DFT results

GaPSe2S2 (P222) by r2SCAN+rVV10 → ΔE_hull 54 meV atom⁻¹, atomization energy per atom 3.40 eV/atom, ρ_calc 3.34 g/cm^3
CaZn2 (Imma, #74) by r2SCAN+rVV10 → single-crystal elastic constant C33 76.5 GPa, single-crystal elastic constant C44 24.9 GPa, single-crystal elastic constant C66 18.7 GPa
Ba2SmNbO6 (Fm-3m), holes by r2SCAN + spin-orbit coupling → thermopower S with 1e+18 carriers/cm³ at 600 K 839 μV/K, thermopower S with 1e+19 carriers/cm³ at 600 K 641 μV/K, thermopower S with 1e+20 carriers/cm³ at 600 K 443 μV/K, thermopower S with 1e+21 carriers/cm³ at 600 K 248 μV/K
Pm6ReO12 (R-3, #148) by r²SCAN → total mag. moment w/o 4f contribution 1 μB per formula unit, μ₀M (excl. 4f moments) 0.041 T
Ba4PI5 (C2/m) by GGA-PBEsol → V/N 46.0 Å³/atom
monolayer InOCl stacked on monolayer phosphorene by r2SCAN+rVV10 → interface binding energy 11.5 meV Å⁻², interlayer separation 3.43 Å, dipole-induced potential step at the interface -0.0530 eV
WReB4 (Pmma), (001) surface by r²SCAN → surface energy γ 3.25 J m-2
LiF (Fm-3m, #225) by r²SCAN → mean on-site interatomic force constant (IFC) for Li 68 N/m, mean on-site interatomic force constant (IFC) for F 96 N/m
AgCuGeSe3 (Cc, #9) by r²SCAN → rms vibrational amplitude of silver along a single axis at T = 0 K 0.055 Å, rms vibrational amplitude of copper along a single axis at T = 0 K 0.055 Å, rms vibrational amplitude of germanium along a single axis at T = 0 K 0.043 Å, rms vibrational amplitude of selenium along a single axis at T = 0 K 0.045 Å
Co3Ir (Pmmn, #59) by r²SCAN → average Bader volume of Co 10.1 Å^3, average Bader volume of Ir 16.8 Å^3
Be2O(CN2) (P-4m2) by r²SCAN → ρ_calc 2.45 g/cm^3, signed distance to the hull of all other phases (positive above) 81 meV atom⁻¹, atomization energy per atom 5.91 eV/atom
Au2AgInSb (P3m1, #156) by HSE → DOS near EF (about ±0.4 eV) 0.324 states/eV per atom
SrBi2O6 (P-31m, #162), at 7.5 GPa by MS-PBEl → V/N 15.3 Å³/atom; vs expt.: SrBi2O6 (P-31m) at ambient pressure: volume 15.77 Å³/atom (diffraction)
Ba2LaCo2TaO8 (P2/m, #10) by r²SCAN → Néel temperature 151 K, mean-field transition temperature TMF 238 K, Weiss temperature θW -256 K, spin-wave bandwidth 47 meV, maximum spin wave speed c_max 19 km s⁻¹, slowest magnon speed 11 km s⁻¹
TiO2(B), without spin polarization by r²SCAN → computed band-gap energy 3.20 eV; vs expt.: TiO2 (TiO2 (B), C2/m): band gap 3.0 eV (n-type)
amorphous Ge–Sb–Se (28 at.% Ge, 39 at.% Sb and 33 at.% Se) by r2SCAN+rVV10 (remark: a learned potential made the glass; this method failed its lab check; its conductivities tend to be low) → Allen–Feldman thermal conductivity κAF at T = 100 K 0.162 W m⁻¹ K⁻¹, Allen–Feldman thermal conductivity κAF at T = 150 K 0.170 W m⁻¹ K⁻¹, Allen–Feldman thermal conductivity κAF at T = 200 K 0.174 W m⁻¹ K⁻¹, Allen–Feldman thermal conductivity κAF at T = 250 K 0.175 W m⁻¹ K⁻¹, Allen–Feldman thermal conductivity κAF at T = 400 K 0.177 W m⁻¹ K⁻¹, Allen–Feldman thermal conductivity κAF at T = 500 K 0.178 W m⁻¹ K⁻¹
(100) MgGa2V3O8 surface (C2/m, #12), terminated by Ga over V2O4, from the bulk band edges by r²SCAN → E_vac − E_CBM 3.65 eV
PtInTeO6 (P42nm, #102) by HSE → computed band gap with SOC 0.00 eV
(211) VNi7Si16 surface (Fm-3m, #225) by r²SCAN → surface energy γ 1.41 J m-2
Rb4TlCl5 (I4/m) by r2SCAN+rVV10 → principal EFG component Vzz at the Rb site 0.47 ×10²¹ V/m², (Vxx − Vyy)/Vzz at the Rb site 0.23, abs(CQ) for Rb 1.50 MHz, frequency of the uppermost Rb NQR line 0.758 MHz, principal EFG component Vzz at the Tl site 1.21 ×10²¹ V/m², (Vxx − Vyy)/Vzz at the Tl site 0.00
Ga6NPSb4 (Pmm2, #25) by LDA → DOS near EF (about ±0.4 eV) 0.112 states/eV per atom
AuNbS3 (P21/m, #11) by r2SCAN + spin-orbit coupling → energy separation of the spin-split valence bands 0.00 meV, spin-splitting parameter α of the valence band 0.00 eV Å, spin-orbit-induced spin splitting in the conduction band 0.00 meV, conduction-band spin-splitting coefficient α 0.00 eV Å
SrCo3(PO4)3 (Imma, #74) by r2SCAN+U → elastic tensor component C11 226 GPa, elastic tensor component C12 80.6 GPa, elastic tensor component C13 71.1 GPa, elastic tensor component C22 202 GPa, elastic tensor component C23 63.1 GPa, elastic tensor component C33 201 GPa
amorphous Al-Y-Si-Hf-O-N (cation ratio Al:Y:Si:Hf = 45:24:19:12, N/(N+O) = 0.19) by r2SCAN+rVV10 (remark: a learned potential made the glass; this method failed its lab check; its conductivities tend to be low) → thermal conductivity at 300 K from Allen-Feldman theory 0.901 W m⁻¹ K⁻¹, thermal diffusivity at 300 K 0.397 mm²/s
NaH2SI (Pmma) by r2SCAN+rVV10 → principal EFG component Vzz at the I site -2.73 ×10²¹ V/m², (Vxx − Vyy)/Vzz at the I site 0.02, abs(CQ) for I 45.5 MHz, frequency of the uppermost I NQR line 13.6 MHz
MgSb2S4 (C2/m) by r2SCAN+rVV10 → Mg-projected mean phonon frequency 232 cm-1, Sb-projected mean phonon frequency 111 cm-1, S-projected mean phonon frequency 226 cm-1
NdPd3H4 (P-421m, #113) by r2SCAN+rVV10 → enthalpy of formation -0.45 eV/atom
Y4Al (I4/m, #87) by r²SCAN → unscreened plasma frequency 1.94 eV, Fermi velocity vF (rms) 2.37 ×10⁵ m/s, ρλ 33.0 ×10⁻¹⁶ Ω m², minimum plasma energy ħω_p 1.62 eV, ωp,max 2.46 eV, resistivity–mean free path product along the best axis 21.1 ×10⁻¹⁶ Ω m²
LaSc3I4Br4 (Cm, #8) by vdW-DF-C09 → enthalpy of formation -1.85 eV/atom
BaAl2O4 (P6322), (10-11) surface, ending in half a plane of O over O and Al, from the bulk band edges by HSE → E_vac − E_CBM 1.68 eV
HfTa2N (P4/nmm, #129) by GGA-PBEsol → DOS near EF (about ±0.2 eV) 0.636 states/eV per atom, Hill shear modulus 86.46 GPa, VRH Young's modulus 230.3 GPa, single-crystal elastic constant C11 301.8 GPa, single-crystal elastic constant C12 192.3 GPa, single-crystal elastic constant C13 175.0 GPa
C5H9N5S (P21/c, #14) by r2SCAN+rVV10 → effective electron mass at 12° to the a direction 1.3 mₑ, effective electron mass in the b direction 4.3 mₑ, effective electron mass at 12° to the ab-plane normal 4.7 mₑ